Pt3Al (space group I4/mcm) by r2SCAN meta-GGA => lattice parameter a 5.471 Å, c 7.884 Å, theoretical density 17.23 g/cc, average nearest-neighbour interatomic distance 2.598 Å [measured: Pt3Al (phase not stated): density = 17.453 g/cm³ (X-ray)]
1T-titanium diselenide by HSEsol => lattice parameter a 3.494 Å, c 6.140 Å [measured: a = 3.54 Å]
In$_{6}$Ag$_{2}$Au$_{5}$Sb$_{2}$ (space group P1) by DFT (PBEsol) => lattice parameter a 4.529 Å, b-axis length 6.615 Å, c 12.18 Å
BiZnMgSbN$_{4}$ (space group Pc) by r2SCAN meta-GGA => lattice parameter a 5.572 Å, b-axis length 5.838 Å, c 9.175 Å, theoretical density 6.668 g/cc, average nearest-neighbour interatomic distance 2.056 Å, lattice angle β of the conventional cell 127.3 degrees